DFT results

BiAuCa2 (P21/m)
functional: DFT (r2SCAN)
formation energy: -0.97 eV/atom

Cu2CaGe2 (I4/mmm), pH: 7
functional: a Pourbaix diagram (r2SCAN, with tabulated energies of ions and oxides)
driving force to decompose in water at pH 7 and 1.23 V: 3.85 eV per atom
share of its atoms other than O and H that dissolve or leave as gas at pH 7 and 1.23 V: 60 %
volume of the solids with oxygen that it turns into at pH 7 and 1.23 V, over its own: 0.5